Calculated properties

* HfZrN(10-10) slab (space group P3m1), terminated by Hf over N: r2SCAN meta-GGA work function 3.89 eV
* Gd3ScO6 (space group R-3): HSE06 hybrid DFT high-frequency dielectric constant ε_∞ 3.78, index of refraction (n) 1.95, n_max − n_min 0.025, normal-incidence reflectivity from ε_∞ 0.103, electronic polarizability α_e 16.9 Å³ per formula unit
* a-Mg14.29Al28.57O57.14, Ag_i, mean over sites: HSE06 hybrid DFT (remark: this method failed its lab check; a learned potential made the glass) Hubbard correlation energy U_eff of the center with charge +1 3.91 eV, Hubbard correlation energy U_eff of the center with charge 0 -0.21 eV
* Ta4NbSn (space group C2/m): r2SCAN meta-GGA heat of formation -0.02 eV/atom
* BaCu(TeO3)2 (space group C2/c): r2SCAN+U volume per atom 17.9 Å³/atom
* NdBi2O4I (space group P4/mmm): r2SCAN meta-GGA avg. Bader charge (Nd) 2.26 e, avg. Bader charge (Bi) 1.83 e, avg. Bader charge (O) -1.32 e, avg. Bader charge (I) -0.65 e
* LaMn2SiN (space group Cmcm): HSE06 hybrid DFT theoretical bandgap 0.14 eV
* Ba2Ga2SiO7 (space group P2_1): r2SCAN meta-GGA C11 141 GPa, C12 63.4 GPa, C13 62.3 GPa, C22 163 GPa, C23 73.3 GPa, C33 161 GPa
* ordered Ta0.5Nb1.5CAs (space group P3m1): r2SCAN meta-GGA density of states N(E) averaged over approximately E_F ± 0.2 eV 0.323 states/eV per atom
* Ta4Nb7 (space group P-1): r2SCAN meta-GGA C24 -0.6 GPa, C25 10.8 GPa, C26 6.1 GPa, C34 -0.6 GPa, C35 -9.8 GPa, C36 -5.9 GPa
* a-Ge31Sb18Te34Se17: r2SCAN with HSE06's shift (remark: a learned potential made the glass) index of refraction (n) for 1550 nm light 4.601
* C21H15FO (space group C2): HSE06 hybrid DFT theoretical direct band gap 3.15 eV, theoretical E_g (with SOC) 3.13 eV
* SrCuGe2 (space group R-3m): DFT (PBEsol) wavenumber of the lowest-lying optical phonon at the Brillouin zone centre (negative if imaginary) 102.4 cm-1, phonon-limited basal-plane resistivity at 300 K 18.14 μΩ-cm, ρ_ph(300 K) along c 27.73 μΩ-cm, electron-phonon coupling constant λ 0.398, electron mean free path λ (300 K) 8.986 nm
* AuCuIn2Te4 (space group I-42m): HISS volume per atom 31.4 Å³/atom
* MoFe6Al5 (space group Cmmm): r2SCAN meta-GGA maximum sphere-projected spin moment 2.00 Bohr magnetons
* Ho6Zn23 (space group Fm-3m): r2SCAN meta-GGA perceptual lightness L* 81, CIE a* 0.00, color parameter b* 1, chroma (C*_ab) 1
* spinel Er2CdS4: r2SCAN meta-GGA (remark: 4f levels left out) E above hull 0.0 meV/atom, D_calc 5.51 g cm⁻³ [experimental value: density = 5.41 g/cm³ (spinel, experimental)]
* Na2Mg2RuH8 (space group Pbam): r2SCAN meta-GGA effective mass of holes in the b direction 4.1 mₑ, hole mass parallel to the c-axis 4.7 mₑ, hole effective mass along a 7.8 mₑ
* Al2B3N4As (space group Imm2), on the lattice of Al2B3N4P: HISS theoretical minimum direct energy gap 1.675 eV
* Ti5Co4Ag (space group P4/mmm): r2SCAN with spin–orbit coupling magnetization due to electron spin 0.39 T
* ScZr2Au (space group Immm): r2SCAN meta-GGA magnetic moment per atom 0.00 Bohr magnetons per atom
* Cs3BiF6 (space group P2_1/c): r2SCAN shifted to the HSE06 gap long-wavelength refractive index 1.55, high-frequency dielectric constant ε_∞ 2.40, optical constant n at 589 nm 1.57, optical birefringence (λ → ∞) 0.004, optical anisotropy Δn (589 nm) 0.004, reciprocal dispersive power 49
* Sr2Ta2O7 (space group Cmc2_1): r2SCAN meta-GGA theoretical bandgap 3.51 eV [experimental value: Sr2Ta2O7 (Cmcm): band gap = 4.6 eV]
* Sn5(BF4)F9 (space group P2_1/c), Si_B, in the growth that favours it most: r2SCAN+rVV10 with HSE06 band edges (remark: further charges may be stable) formation energy (charge +1, Fermi level at VBM) -1.36 eV
* CuCoF6 (space group P-1): r2SCAN+U magnetic moment per atom 0.25 Bohr magnetons per atom
* Y3AuTe2 (space group Fddd): r2SCAN+rVV10 density of states at the Fermi level 0.70 per eV per atom
* TiTe2 (space group Pbcn): r2SCAN+SOC theoretical bandgap 0.00 eV [experimental value: TiTe2 (P-3m1): band gap = 0 eV (metallic, no gap)]
* TiMnPtAl (space group F-43m): DFT (PBEsol) K_0 211 GPa
* Ga2AlP3 (space group Pm), neutral Ga vacancy (site 4 of 4), 24-atom cell: HSE06 hybrid DFT (remark: doubtful: the moment doesn't fit the electron count, so bands are partly filled on this k-mesh) theoretical largest gap near E_F 1.157 eV, theoretical E_gap (HOMO-LUMO) 0.000 eV, total magnetization of the cell 1.25 Bohr magnetons, largest on-site spin moment 0.233 Bohr magnetons
* Fe2As (space group P4/nmm): revPBE+D3 lattice parameter a 3.530 Å, c lattice constant 5.846 Å [experimental value: a = 3.634, c = 5.985 Å (Cu2Sb type)]
* CuAlSn (space group F-43m): HSE06 hybrid DFT (remark: without LO-TO splitting) ω_max(Γ) 200 cm-1
* Sn2Se3 (space group P-3m1): r2SCAN+rVV10 D_calc 6.03 g cm⁻³, formation energy ΔE_cp relative to the most competing phases 24 meV/atom, E_coh 3.44 eV/atom, density of states at the Fermi level 0.32 per eV per atom